According to DFT (PBEsol), AlB2-type tantalum diboride (P6/mmm, #191) has a volume of 9.0 Å³ per atom. In the lab, TaB2 (P6/mmm) shows a volume of 8.98 Å³/atom (diffraction).

At the r2SCAN meta-GGA level, Ni3SnBiS2 (R-3m) shows a volume of 17.1 Å³ per atom.

At the r2SCAN meta-GGA level, Ni₉ZrSi₄ (I4/mcm, #140) shows a volume of 11.7 Å³ per atom.

According to r2SCAN+rVV10, BeLi₄N₂ (R3̄m, #166) has a volume of 9.2 Å³ per atom.

According to DFT (PBEsol), GaIn₂N₃ (P3̄m1, #164) (under biaxial strain of +2% in the (0001) plane) has a volume of 11.8 Å³ per atom.

At the r2SCAN+rVV10 level, Heusler SnTiFe₂ shows a volume of 14.2 Å³ per atom. In the lab, it shows a volume of 14.01 Å³/atom (diffraction).

According to r2SCAN meta-GGA, fluorite-type Ga₂Au has a volume of 18.9 Å³ per atom. In the lab, it shows a volume of 18.57 Å³/atom (diffraction).

According to r2SCAN meta-GGA, Ta4As3Te (P-6m2) has a volume of 18.3 Å³ per atom.

According to DFT (PBEsol), Sc₂La₃N₅ (C2/m, #12) (under biaxial strain of +1% in the (001) plane) has a volume of 15.5 Å³ per atom.

At the r2SCAN meta-GGA level, PtNa₃H₃Cl (Pmmm, #47) shows a volume of 15.1 Å³ per atom.

According to r2SCAN meta-GGA, Eu₂TeF₂ (I4/mmm, #139) has a volume of 22.1 Å³ per atom.

At the r2SCAN+rVV10 level, TaAg₂NaS₄ (I4̄2m, #121) shows a volume of 24.1 Å³ per atom.

At the Tersoff (force field) level, GeSi₃ (Fmm2, #42) (uniaxial strain ε = +1% along [100]) shows a volume of 22.0 Å³ per atom.

According to r2SCAN meta-GGA, KCs₃Br₄ (I4̄3m, #217) has a volume of 39.0 Å³ per atom.

According to HSE06 hybrid DFT, Na₂B₂O₅H₂ (P2/c, #13) has a volume of 10.0 Å³ per atom.

According to PET-MAD-S 1.6 (machine-learned potential), tetragonal potassium hydrogen difluoride has a volume of 13.3 Å³ per atom. Experimentally, it has a volume of 13.68 Å³/atom (diffraction).

According to DFT (PBE), OsTbB₂ (Pnma, #62) has a volume of 12.6 Å³ per atom.

At the r2SCAN meta-GGA level, RhY₄LiSi₄ (C2/m, #12) shows a volume of 20.1 Å³ per atom.

According to HSE06 hybrid DFT, Mo₂MgBaO₈ (P3̄m1, #164) has a volume of 16.9 Å³ per atom.

According to HSEsol, MgK₂SiS₄ (C2, #5) has a volume of 26.5 Å³ per atom.

At the r2SCAN meta-GGA level, KLu(SeO4)2 (R-3) shows a volume of 15.4 Å³ per atom.

At the r2SCAN meta-GGA level, CdBaK₂As₂ (Pmc2₁, #26) shows a volume of 30.8 Å³ per atom.

At the r2SCAN meta-GGA level, Ga₂MoLi (I4/mmm, #139) shows a volume of 14.3 Å³ per atom.

According to PET-OMat-S (machine-learned potential), SnGeC2 (P63mc) has a volume of 14.3 Å³ per atom.

According to PET-OMAD-S (machine-learned potential), WC-type zirconium monotelluride (uniaxial strain ε = +1.2% along [0001]) has a volume of 23.5 Å³ per atom. As measured, unstrained ZrTe (P-6m2) has a volume of 23.63 Å³/atom (diffraction).

According to DFT-LDA, palladium (Pd) has a volume of 14.1 Å³ per atom. When Pd (Fm-3m) is measured, the volume is 14.75 Å³/atom (diffraction).

According to r2SCAN+U+rVV10, double perovskite MoMnBa₂O₆ has a volume of 13.6 Å³ per atom. Experimentally, it has a volume of 13.69 Å³/atom (diffraction).

According to MS2, lithium antimonide (Li₃Sb) (Fm3̄m, #225) (under biaxial strain of -0.8% in the (001) plane) has a volume of 17.1 Å³ per atom. In the lab, unstrained Li3Sb (Fm-3m) shows a volume of 17.75 Å³/atom (diffraction).

At the r2SCAN+rVV10 level, rubidium metaborate (RbBO₂) (R3̄c, #167) shows a volume of 15.6 Å³ per atom. As measured, RbBO2 (R-3c) has a volume of 16.12 Å³/atom (293 K, diffraction).

According to DFT (PBEsol), BaCaTi2O6 (I-42m) (+2.4% biaxial strain in the (100) plane) has a volume of 12.2 Å³ per atom.

According to SCAN, rock-salt yttrium monosulfide has a volume of 21.0 Å³ per atom. Experimentally, it has a volume of 20.65 Å³/atom (diffraction).

According to r2SCAN meta-GGA, sodium tin trichloride (NaSnCl₃) (R3̄, #148) has a volume of 29.4 Å³ per atom.